Benchmark for orthorhombic NiSi (Pnma)

Resistivity at 300 K: calculated: DFT (r2SCAN) 9.262 μΩ cm; DFT-PBEsol 8.72 μΩ cm | lab: 10.5 μΩ cm (298 K); 14 μΩ cm; 20.2 μΩ cm (293 K); 20.3 μΩ cm (bulk material, depends strongly on preparation)
Bulk modulus: calculated: r²SCAN+D3 186 GPa; hybrid DFT (HSE06) 167 GPa; DFT (LDA) 195 GPa; PBE0 187 GPa; BEEF-vdW 161 GPa; r²SCANh 188 GPa; HSEsol 197 GPa; rVV10 158 GPa; vdW-DF2 121 GPa; DFT (r2SCAN) 181 GPa; AM05 187 GPa; DFT-PBE 166.5 GPa; DFT-PBEsol 185 GPa; optB86b-vdW 171 GPa | lab: 165 GPa (powder, 300 K, synchrotron X-ray diffraction in a diamond anvil cell)
Heat capacity at 300 K: calculated: DFT (r2SCAN) 44.4 J/(K mol NiSi); PBEsol, quasi-harmonic to first order, at constant pressure 44.4 J/(K mol NiSi); first-order quasi-harmonic phonons in HSE06 (with r²SCAN's k-mesh correction) 44.2 J/(K mol NiSi); r²SCAN, quasi-harmonic to first order, at constant pressure, with the electrons' part, if any 44.4 J/(K mol NiSi) | lab: 10.9 cal/(mol K) (heat capacity, 293 K); 46.3 J/(mol K) (heat capacity, 290 to 373 K); 45.54 J/(mol K) (heat capacity, 298.15 K, adiabatic calorimetry)
Melting point: calculated: DFT-PBEsol 1258 K; DFT (r2SCAN) 1275 K | lab: 992 °C, or 1265 K (MnP type); 1000 °C, or 1273 K; 1251 K (polycrystal, DTA)
Plasma energy: calculated: r²SCAN, from the Fermi surface 5.43 eV; r²SCAN, from the optical spectrum 5.4 eV; PBEsol, from the Fermi surface 5.32 eV; DFT (r2SCAN) 5.41 eV; DFT-PBEsol 5.35 eV | lab: 3.8 eV (Drude fit to optical constants)
Density: calculated: DFT (r2SCAN) 6.06 g/cm³; DFT (LDA) 6.22 g/cm³; DFT-PBEsol 6.102 g/cm³; DFT-PBE 5.896 g/cm³; r²SCAN+rVV10 6.1 g/cm³; revTPSS 6.17 g/cm³ | lab: 5.86 g/cm³ (B31 (MnP type))
Volume: calculated: HSE03 11.83 Å³/atom; DFT (r2SCAN) 11.9 Å³/atom; DFT-PBEsol 11.81 Å³/atom; BLYP 12.93 Å³/atom; DFT-PBE 12.22 Å³/atom; PET-OMat (a learned potential that was trained on PBE), at its own relaxed structure and not DFT's 12.12 Å³/atom; r²SCAN+D3 11.71 Å³/atom; optB88-vdW 12.38 Å³/atom; DFT (LDA) 11.51 Å³/atom; B3LYP 12.35 Å³/atom; PW91 12.25 Å³/atom; WC 11.92 Å³/atom; SevenNet-0 (machine-learned potential) 12.18 Å³/atom; PET-MAD-S 1.6 (machine-learned potential) 11.94 Å³/atom | lab: 12.10 Å³/atom (diffraction); 12.15 Å³/atom (diffraction); 12.09 Å³/atom (diffraction)